Calculated properties

monoclinic OsS2I12 [C2/m, monoclinic] by rVV10 (remark: doubtful: the result may have an error that comes from the set-up or the analysis) => maximum local spin moment 1.102 Bohr magnetons
tetragonal TaFeO4 [I-4m2, tetragonal], -3.6% isotropic strain within the (001) plane by r²SCAN0 => maximum local spin moment 4.239 Bohr magnetons; vs expt.: unstrained TaFeO4 (P42/mnm): ordered moment 2.96 μB (for Fe, 77 K)
Nb3VS6 [P6322] by HSE12 => maximum local spin moment 1.893 Bohr magnetons
rhombohedral VLa2CdO6 [R-3, rhombohedral] by M06-SX => maximum local spin moment 0.979 Bohr magnetons
cubic WMnPb2O6 [Fm-3m, cubic] by HSE => maximum local spin moment 4.547 Bohr magnetons
rhombohedral NiMgC2O6 [R-3, rhombohedral] by LAK => maximum local spin moment 1.724 Bohr magnetons
tetragonal CoCsO2 [P4/nmm, tetragonal] by r²SCAN (remark: not the ground state) => maximum local spin moment 2.797 Bohr magnetons; vs expt.: CoCsO2 (Cmce): ordered moment 2.628 μB (for Co, 300 K, neutron powder diffraction)
rhombohedral ZrMnY2S6 [R3, rhombohedral], -1.6% isotropic strain within the (10-10) plane by HSE => maximum local spin moment 4.496 Bohr magnetons, strain energy per atom 3.729 meV per atom, mean biaxial stress (tension positive) -1.562 GPa
layered perovskite NiRb2F4, two-up, one-down spin sequence by EV93 => maximum local spin moment 1.738 Bohr magnetons
BaLaFeTaO6 [I-4], -1.6% uniaxial strain along [100] by HSE => maximum local spin moment 3.660 Bohr magnetons
rhombohedral BiFeO3 [R3c], +3.6% shear strain between [1-100] and [11-20] by GGA-PBEsol => maximum local spin moment 3.516 Bohr magnetons, strain energy per atom 2.147 meV per atom, shear stress 1.586 GPa; vs expt.: unstrained BiFeO3 (perovskite, R3c): ordered moment 3.7 μB (for Fe, neutron diffraction)